Calculated properties

orthorhombic BaThBr6 in Pmma, no. 51; r²SCAN+rVV10 with HSE06 band edges (remark: only lower bounds); n-type pinning energy below the conduction band minimum 0.24 eV
Sr2IrPd3Ge4 in P-4m2; r²SCAN; calculated band gap Eg 0.00 eV
monoclinic VAsO2Cl in P21/m, no. 11; HSE06; calculated band gap Eg 3.78 eV
cotunnite-type SnCl2; r²SCAN+rVV10; vibrational free energy F_vib at T = 50 K 21 meV atom⁻¹; vibrational free energy F_vib at T = 100 K 14 meV atom⁻¹; vibrational free energy F_vib at T = 200 K -14 meV atom⁻¹; vibrational free energy F_vib at T = 298 K -54 meV atom⁻¹; vibrational free energy F_vib at T = 600 K -219 meV atom⁻¹; vibrational free energy F_vib at T = 1000 K -497 meV atom⁻¹
tetragonal MgLa2InN in P4/mmm, no. 123; HSE06; average volume per atom 23.9 Å³ per atom
trigonal K3NaMg2Cl8 in P-3m1, no. 164; r²SCAN+rVV10; Vzz(Na) -0.34 ×10²¹ V/m²; η of the EFG at Na 0.00; Na quadrupolar coupling magnitude 0.846 MHz; Na NQR frequency ν_NQR (highest line) 0.423 MHz; Vzz(Mg) -1.27 ×10²¹ V/m²; η of the EFG at Mg 0.00
orthorhombic GaAl2PAs2 in Immm, no. 71, (001) facet, 17.0 Å thick film; r²SCAN; ⟨dNN⟩ 2.521 Å; distance between the top and bottom atomic planes of the slab 15.27 Å; minimum distance between any two atoms 2.366 Å
trigonal Li2IrAgH6 in P-3m1, no. 164; r²SCAN shifted to the HSE06 gap; RI (long-wavelength limit) 1.98; high-frequency dielectric constant 3.93; n(589 nm) 2.04; static electronic birefringence 0.151; double refraction for 589 nm light 0.169; Abbe's number 24
rhombohedral Cs2Rb2ZnBi2 in R-3m, no. 166; r²SCAN+rVV10; Bi 6s PDOS per atom integrated over occupied states 1.8; occupied Bi 6s band center relative to the valence band maximum -9.71 eV; Bi 6p PDOS per atom integrated over occupied states 4.6; occupied Bi 6p band center relative to the valence band maximum -0.77 eV
orthorhombic Cs(NH3)2Se in Cmcm, no. 63; r²SCAN+rVV10; bulk interlayer spacing 5.07 Å; distance of closest approach between atoms of different layers 2.47 Å
Ca4TeSF4 in Cmmm, +2.4% uniaxial strain along [010], other dimensions held; B3PW91; calculated lowest direct band-gap energy E_dir 3.976 eV; median optical transition energy E_med 7.156 eV
monoclinic RbGaH2AsO4F3 in C2/c, no. 15, electrons; r²SCAN with spin–orbit coupling; Seebeck coefficient at 300 K and a carrier concentration of 1e+18 cm⁻³ -416 uV/K; Seebeck coefficient at 300 K and a carrier concentration of 1e+19 cm⁻³ -225 uV/K; Seebeck coefficient at 300 K and a carrier concentration of 1e+20 cm⁻³ -75 uV/K
hexagonal ScV2Re3C4 in P63/mmc, no. 194; r²SCAN; magnetic moment per atom 0.00 μB per atom
tetragonal Ir5Zn2SiB2 in P4/mbm, no. 127; r²SCAN; volume-normalised absorption cross-section of a small spherical particle in water over 400–700 nm 12 μm²/μm³; volume-normalised absorption cross-section of a small spherical particle in water over 700–1350 nm 6.7 μm²/μm³
rhombohedral Ti6NO in R-3, no. 148; LDA (remark: doubtful: it includes the strain energy of another functional's geometry); formation enthalpy -1.43 eV/atom
pseudo-hollandite TlCr5Se8; r²SCAN+D3 (remark: D3 may have made this false); average volume per atom 21.3 Å³ per atom; vs observed: volume 20.76 Å³/atom (diffraction)
tetragonal V4PdZn in P4/mmm, no. 123, cell parameters taken from V4NiZn; HSE06; lowest zone-centre optic mode frequency (negative when imaginary) 71.95 cm-1
cubic Ir7Si17 in Fm-3m, no. 225; r²SCAN; formation enthalpy -0.44 eV/atom
trigonal Ti10Sb6P in P-31m, no. 162; r²SCAN; unscreened free-electron (Drude) plasma energy 2.00 eV; ħω of the lowest plasmon 18.09 eV; solar-weighted absorptance of an optically thick sample 46 %; visible light transmission (VLT) through a 10 nm film 31 %; hyperbolic bandwidth 0.00 eV; average imaginary part of the interband relative permittivity (800–2500 nm) 41
orthorhombic ZnNi4O5 in Immm, no. 71; r²SCAN+U; band gap pressure coefficient 26.7 meV/GPa; calculated band gap volume deformation potential -5.57 eV; calculated direct band gap deformation potential ∂Eg,dir/∂ln V -5.53 eV; logarithmic volume derivative of the magnetic moment 0.11; K 209 GPa
monoclinic Sr2Pt(OH)8 in P21/c, no. 14, (010) facet, H-terminated, with O beneath, from the bulk band edges; HSE06; surface EA 1.40 eV
trigonal SbSeF in P3m1, no. 156, fluorine vacancy defect; HSE06 (remark: The perfect crystal gains by a distortion that a defect or a carrier set off in another calculation, so it is probably unstable at 0 K, and these numbers are for the undistorted form); (0/1+) defect level above the top of the valence band 1.21 eV; (0/1+) defect level below the bottom of the conduction band 0.00 eV
orthorhombic Y3IrSi2 in Pnma, no. 62; r²SCAN; average volume per atom 22.7 Å³ per atom
monoclinic Y2MnPdO6 in P21/c, no. 14; r²SCAN+U; vibrational free energy F_vib at T = 50 K 61 meV atom⁻¹; vibrational free energy F_vib at T = 100 K 60 meV atom⁻¹; vibrational free energy F_vib at T = 200 K 51 meV atom⁻¹; vibrational free energy F_vib at T = 298 K 34 meV atom⁻¹; vibrational free energy F_vib at T = 600 K -54 meV atom⁻¹; vibrational free energy F_vib at T = 1000 K -228 meV atom⁻¹
L10 NbIr; r²SCAN; Vzz(Nb) -0.89 ×10²¹ V/m²; η of the EFG at Nb 0.00; Nb quadrupolar coupling magnitude 6.89 MHz; Nb NQR frequency ν_NQR (highest line) 1.15 MHz
tetragonal Co4Fe3Ni in P-4m2, no. 115, external pressure of 6 GPa; MS-PBEl; density of states within about 0.2 eV of the Fermi energy 0.628 states/eV per atom; spin polarisation in the vicinity of the Fermi level -55.47 %; maximum spin magnetic moment on a single atom 2.708 μB
trigonal Bi4As2Se3 in P-3m1, no. 164, -3% uniaxial deformation along [1-100]; SevenNet-l3i5+D3(BJ) (machine-learned potential); lowest zone-centre optic mode frequency (negative when imaginary) 29.19 cm-1
orthorhombic WMo2Cr3 in Cmmm, no. 65; r²SCAN; local magnetic moment on W -0.26 μB; local magnetic moment on Mo -0.35 μB
Ni3Sn-type MoRh3; r²SCAN; intrinsic resistivity at 300 K 20.0 μΩ-cm
monoclinic La6N5F in C2/m, no. 12; r²SCAN; shear modulus of elasticity 63.0 GPa; elastic modulus 160 GPa; Poisson's ratio (μ) 0.27; crystal density 6.92 g/cm3; K 117 GPa; universal anisotropy index (5G_V/GR + KV/KR − 6) 0.07
orthorhombic Ba2Y(CO3)2F3 in Pbcn, no. 60; r²SCAN; Raman shift Δν̃ of the most intense peak 1092 cm-1; percentage contribution of the strongest mode to the total integrated Raman intensity 15; Raman efficiency (strongest line) 23 ×10⁻⁹ per cm per sr; total Raman efficiency S_tot 150 ×10⁻⁹ per cm per sr; isotropic average of the electronic dielectric tensor 2.73
P-4m2 AlInAs2(100) [zincblende (110)] on R-3m KNdS2(10-14); r²SCAN+rVV10; work of separation 0.637 J m⁻²; shortest interatomic distance across the interface 2.34 Å; interfacial dipole energy 1.75 eV